First-principles data

## AuF$_{8}$Ir (space group C2)
r2SCAN results
largest atomic moment: 0.85 μB
magnetisation: 0.00 T
lead of parallel spins over the best other order: -1 meV per magnetic atom

## Mn2O3 (space group Pmmn)
r2SCAN+U results
largest atomic moment: 3.35 μB
magnetisation: 0.00 T
lead of parallel spins over the best other order: -19 meV per magnetic atom
experiment: Mn2O3 (Pbca): ordered moment = 3.3 μB (for Mn, 2 K, neutron powder diffraction)

## Mn4FeIr5 (space group P4/m)
r2SCAN results
largest atomic moment: 3.44 μB
magnetisation: 0.00 T
size of the spin polarisation at Fermi level: 0.0 %
lead of parallel spins over the best other order: -131 meV per magnetic atom

## FeO$_{4}$Sb (space group Cmmm)
r2SCAN+rVV10 results
largest atomic moment: 3.93 μB
magnetisation: 0.00 T
lead of parallel spins over the best other order: -52 meV per magnetic atom

## GdIrGe (space group Pnma)
r2SCAN results
largest atomic moment: 7.07 μB
magnetisation: 0.00 T
size of the spin polarisation at Fermi level: 0.0 %
lead of parallel spins over the best other order: -4 meV per magnetic atom

## CrNbP (space group Pnma)
r2SCAN results
largest atomic moment: 1.78 μB
magnetisation: 0.53 T
size of the spin polarisation at Fermi level: 3 %
lead of parallel spins over the best other order: 37 meV per magnetic atom

## stibivanite (O$_{5}$Sb$_{2}$V) (space group C2/c)
r2SCAN+U results
largest atomic moment: 0.70 μB
magnetisation: 0.00 T
lead of parallel spins over the best other order: -4 meV per magnetic atom

## MgNi$_{4}$Yb (space group F$\bar{4}$3m)
r2SCAN+rVV10 results
largest atomic moment: 0.35 μB
magnetisation: 0.21 T
size of the spin polarisation at Fermi level: 71 %
lead of parallel spins over the best other order: 3 meV per magnetic atom